Computed values

r2SCAN gives LiAl11P10Te2 in P1, No. 1 a magnetization M of 0.00 μ_B/atom. r2SCAN predicts that Sc2Zr2N2S3 in R-3m, No. 166 has a cell volume per atom of 16.1 Å3/atom. r²SCAN+rVV10 predicts that KLu2Te6 in P4mm, No. 99 has a solar absorptivity of a planar surface of 44 %, a quasi-static Q_LSPR (−ε1/ε2) at 633 nm of 0.51, a reflectivity at 633 nm of 61 %, a T_vis (daylight, 10 nm thick film) of 77 % and a reflectivity difference ΔR between polarisations at λ = 633 nm of 51 points. r2SCAN gives cubic Na3SbSe4 in I-43m, No. 217 a cell volume per atom of 26.2 Å3/atom. Experiment gives it a volume of 26.38 Å³/atom (diffraction). PBEsol gives KMgSb in P4/nmm a calculated energy gap of 1.31 eV. PBE+D3(BJ) gives SnCdS2 in Cm, No. 8 (remark: doubtful) a static dielectric constant κ of 65.5. HSE06 predicts that K3AlP2 in Ibam, No. 72 has a calculated energy gap of 1.61 eV. self-consistent phonons (a learned potential corrected by PBEsol, on DFT's structure as the potential relaxed it when warm) predicts that Cs2TeF6 in Fm-3m, No. 225 (temperature: 300) has a minimum static SCPH frequency in the superlattice at 300 K with a PBEsol-corrected potential of -36 1/cm, a static-limit frequency of the softest cell-doubling zone-boundary mode at 300 K from SCPH with a PBEsol-corrected interatomic potential of -27 1/cm, a static frequency ω of the lowest-lying q = 0 optical phonon at T = 300 K by SCPH on a PBEsol-corrected potential of -36 1/cm, a lattice anharmonicity σ from SCPH at 300 K, structure optimised using a machine-learned force field with a PBEsol correction of 0.48 and a V(300 K) from SCPH with a PBEsol-corrected MLIP of 24.06 Å3/atom. LDA predicts that LiMgPtSn in F-43m, No. 216 has a density of states within about 0.2 eV of the Fermi energy of 0.264 states/eV per atom and an average electron speed at the Fermi level of 9.880 10⁵ m/s. PBEsol gives MoTaW2 in P4mm, No. 99 a C13 of 183.1 GPa, a C33 of 478.9 GPa, a C44 of 116.6 GPa, a ħω_p (directional average) of 7.288 eV, an intraband plasma energy for polarisation parallel to the basal plane of 7.274 eV and a free-carrier plasma energy in the c direction of 7.315 eV. r²SCAN+D3(BJ) gives a sheet of SiSSe in P3m1 (1 layer) an electron band mass of 0.25 m_e. r²SCAN+rVV10 predicts that Rh2SiTe2 in C2/m, No. 12 has a magnetization M of 0.00 μ_B/atom.